Calculated properties

Q: What does r2SCAN shifted to the HSE06 gap give for tetragonal ordered Mg0.2Cd0.8O (I4/mmm)?
A: The refractive index n (λ → ∞) is 2.17, the clamped-ion dielectric permittivity ε(∞) is 4.70, the real part of the complex refractive index at 589 nm is 2.31, the static electronic birefringence is 0.016, the 589 nm birefringence is 0.037 and the direct optical absorption onset E_onset at 1 μm⁻¹ is 2.30 eV.

Q: What does r2SCAN+U+rVV10 shifted to the HSE06 gap give for triclinic TlAg2MoBr8 (P-1)?
A: The refractive index n (λ → ∞) is 2.21, the clamped-ion dielectric permittivity ε(∞) is 4.90, the real part of the complex refractive index at 589 nm is 2.30, the static electronic birefringence is 0.124, the 589 nm birefringence is 0.158 and the direct optical absorption onset E_onset at 1 μm⁻¹ is 1.53 eV.

Task: estimate the r2SCAN+rVV10 shifted to the HSE06 gap result for orthorhombic Ba2InTiSe5 (Cmc21).
Answer: refractive index n (λ → ∞) 2.49, clamped-ion dielectric permittivity ε(∞) 6.21, real part of the complex refractive index at 589 nm 2.76, static electronic birefringence 0.083, 589 nm birefringence 0.342 and direct optical absorption onset E_onset at 1 μm⁻¹ 2.12 eV

Q: What does r2SCAN+rVV10 shifted to the HSE06 gap give for monoclinic MeCN (P21/c)?
A: The refractive index n (λ → ∞) is 1.59, the clamped-ion dielectric permittivity ε(∞) is 2.51, the real part of the complex refractive index at 589 nm is 1.60, the static electronic birefringence is 0.210, the 589 nm birefringence is 0.221 and the Abbe no. is 56.
As measured, C2H3N (P21/c) has a refractive index of 1.459 (film, at 670 nm, 140 K, two-laser interferometry).

Q: What does r2SCAN+rVV10 shifted to the HSE06 gap give for triclinic SbI5Cl6 (P-1)?
A: The refractive index n (λ → ∞) is 2.21, the clamped-ion dielectric permittivity ε(∞) is 4.89, the real part of the complex refractive index at 589 nm is 2.47, the static electronic birefringence is 0.688, the 589 nm birefringence is 0.934 and the direct optical absorption onset E_onset at 1 μm⁻¹ is 2.03 eV.

Q: What does r2SCAN shifted to the HSE06 gap with spin–orbit coupling give for hexagonal silver iodide (P63mc)?
A: The refractive index n (λ → ∞) is 2.25, the clamped-ion dielectric permittivity ε(∞) is 5.08, the real part of the complex refractive index at 589 nm is 2.41, the static electronic birefringence is 0.143, the 589 nm birefringence is 0.193 and the direct optical absorption onset E_onset at 1 μm⁻¹ is 2.36 eV.
Experiment gives AgI (iodyrite, P63mc) a size of the birefringence of 0.01 (single crystal, at 589 nm). Experiment gives AgI (phase not stated) a refractive index of 2.218 (at 589 nm, 298 K) and an electronic permittivity of 4.91 (low temperature).

Q: What does r2SCAN+rVV10 shifted to the HSE06 gap give for CsKNbSe2S (C2/m)?
A: The refractive index n (λ → ∞) is 2.17, the clamped-ion dielectric permittivity ε(∞) is 4.70, the real part of the complex refractive index at 589 nm is 2.32, the static electronic birefringence is 0.258, the 589 nm birefringence is 0.262 and the direct optical absorption onset E_onset at 1 μm⁻¹ is 2.02 eV.

Task: estimate the r2SCAN shifted to the HSE06 gap result for trigonal AcAlPuO6 (P312).
Answer: refractive index n (λ → ∞) 2.05, clamped-ion dielectric permittivity ε(∞) 4.20, real part of the complex refractive index at 589 nm 2.13, static electronic birefringence 0.168, 589 nm birefringence 0.217 and Abbe no. 14

Task: estimate the r2SCAN+rVV10 shifted to the HSE06 gap result for monoclinic zirconium trichloride (C2/m).
Answer: refractive index n (λ → ∞) 2.13, clamped-ion dielectric permittivity ε(∞) 4.54, real part of the complex refractive index at 589 nm 2.39, static electronic birefringence 0.464, 589 nm birefringence 0.928 and direct optical absorption onset E_onset at 1 μm⁻¹ 1.47 eV

Q: What does r2SCAN+rVV10 shifted to the HSE06 gap give for triclinic C8H14ClGaN6S2 (P-1)?
A: The refractive index n (λ → ∞) is 1.97, the clamped-ion dielectric permittivity ε(∞) is 3.88, the real part of the complex refractive index at 589 nm is 2.30, the static electronic birefringence is 0.617, the 589 nm birefringence is 1.276 and the direct optical absorption onset E_onset at 1 μm⁻¹ is 2.32 eV.

Q: What does r2SCAN+U+rVV10 shifted to the HSE06 gap give for tetragonal Cs2MnBr2Cl4 (I4/mmm)?
A: The refractive index n (λ → ∞) is 2.06, the clamped-ion dielectric permittivity ε(∞) is 4.25, the real part of the complex refractive index at 589 nm is 2.74, the static electronic birefringence is 0.169, the 589 nm birefringence is 0.814 and the direct optical absorption onset E_onset at 1 μm⁻¹ is 1.84 eV.

Task: estimate the r2SCAN+rVV10 shifted to the HSE06 gap result for monoclinic C13H8N4S4 (C2/c).
Answer: refractive index n (λ → ∞) 1.95, clamped-ion dielectric permittivity ε(∞) 3.79, real part of the complex refractive index at 589 nm 2.05, static electronic birefringence 0.466, 589 nm birefringence 0.610 and Abbe no. 11

Task: estimate the r2SCAN shifted to the HSE06 gap result for monoclinic FrLiSO3·2H2O (Cm).
Answer: refractive index n (λ → ∞) 1.60, clamped-ion dielectric permittivity ε(∞) 2.54, real part of the complex refractive index at 589 nm 1.61, static electronic birefringence 0.027, 589 nm birefringence 0.029 and Abbe no. 54

Q: What does r2SCAN shifted to the HSE06 gap give for monoclinic SrGeP2 (C2/c)?
A: The refractive index n (λ → ∞) is 2.95, the clamped-ion dielectric permittivity ε(∞) is 8.69, the real part of the complex refractive index at 589 nm is 3.45, the static electronic birefringence is 0.081, the 589 nm birefringence is 0.201 and the direct optical absorption onset E_onset at 1 μm⁻¹ is 2.01 eV.

Task: estimate the r2SCAN shifted to the HSE06 gap result for tetragonal Li2MoSiN4 (I-4).
Answer: refractive index n (λ → ∞) 2.37, clamped-ion dielectric permittivity ε(∞) 5.63, real part of the complex refractive index at 589 nm 2.49, static electronic birefringence 0.078, 589 nm birefringence 0.085 and Abbe no. 16

Task: estimate the r2SCAN+rVV10 shifted to the HSE06 gap result for cubic perovskite cesium calcium chloride.
Answer: refractive index n (λ → ∞) 1.66, clamped-ion dielectric permittivity ε(∞) 2.76, real part of the complex refractive index at 589 nm 1.68, Abbe no. 47, direct optical absorption onset E_onset at 1 μm⁻¹ 7.08 eV and calculated blueshift of the absorption onset from the bandgap 0.23 eV
Experimentally, it has a refractive index of 1.603 (at 589 nm).

Q: What does r2SCAN+rVV10 shifted to the HSE06 gap give for C17H11NO (Pc)?
A: The refractive index n (λ → ∞) is 2.07, the clamped-ion dielectric permittivity ε(∞) is 4.27, the real part of the complex refractive index at 589 nm is 2.45, the static electronic birefringence is 0.874, the 589 nm birefringence is 1.623 and the direct optical absorption onset E_onset at 1 μm⁻¹ is 2.40 eV.

Task: estimate the r2SCAN shifted to the HSE06 gap result for trigonal Y6MgSi2Se14 (P3).
Answer: refractive index n (λ → ∞) 2.69, clamped-ion dielectric permittivity ε(∞) 7.26, real part of the complex refractive index at 589 nm 2.90, static electronic birefringence 0.023, 589 nm birefringence 0.025 and Abbe no. 10

Task: estimate the r2SCAN+rVV10 shifted to the HSE06 gap result for KAmBr3 (Cmcm).
Answer: refractive index n (λ → ∞) 1.89, clamped-ion dielectric permittivity ε(∞) 3.56, real part of the complex refractive index at 589 nm 2.10, static electronic birefringence 0.121, 589 nm birefringence 0.437 and direct optical absorption onset E_onset at 1 μm⁻¹ 2.18 eV

Task: estimate the r2SCAN shifted to the HSE06 gap with spin–orbit coupling result for rhombohedral cesium sodium bismuth chloride (R-3).
Answer: refractive index n (λ → ∞) 1.83, clamped-ion dielectric permittivity ε(∞) 3.34, real part of the complex refractive index at 589 nm 1.89, static electronic birefringence 0.002, 589 nm birefringence 0.002 and Abbe no. 18

Task: estimate the r2SCAN+U shifted to the HSE06 gap result for rhombohedral Mg5Ni3O8 (R-3m).
Answer: refractive index n (λ → ∞) 1.83, clamped-ion dielectric permittivity ε(∞) 3.36, real part of the complex refractive index at 589 nm 1.86, static electronic birefringence 0.005, 589 nm birefringence 0.007 and Abbe no. 46

Task: estimate the r2SCAN shifted to the HSE06 gap result for Mg2ZnSeS2 (Cmc21).
Answer: refractive index n (λ → ∞) 2.12, clamped-ion dielectric permittivity ε(∞) 4.48, real part of the complex refractive index at 589 nm 2.20, static electronic birefringence 0.027, 589 nm birefringence 0.034 and Abbe no. 20

Q: What does r2SCAN shifted to the HSE06 gap give for rhombohedral CsTl(SO4)2 (R-3)?
A: The refractive index n (λ → ∞) is 1.69, the clamped-ion dielectric permittivity ε(∞) is 2.84, the real part of the complex refractive index at 589 nm is 1.71, the static electronic birefringence is 0.024, the 589 nm birefringence is 0.030 and the Abbe no. is 32.

Task: estimate the r2SCAN+rVV10 shifted to the HSE06 gap result for rhombohedral Rb4La3BiS8 (R-3m).
Answer: refractive index n (λ → ∞) 2.25, clamped-ion dielectric permittivity ε(∞) 5.07, real part of the complex refractive index at 589 nm 2.38, static electronic birefringence 0.140, 589 nm birefringence 0.181 and Abbe no. 13